r2SCAN meta-GGA predicts that wolframite-type MgMoO4 in P2/c (at 2 GPa) has a wavenumber of the lowest-lying optical phonon at the Brillouin zone centre (negative if imaginary) of 115.9 1/cm, an average electronic part of the relative permittivity of 4.516 and a mean long-wavelength refractive index of 2.125. Measurements on MgMoO4 (C2/m) at ambient pressure find a refractive index of 1.84 (powder, at 589 nm, greatest principal value, grain immersion in white light).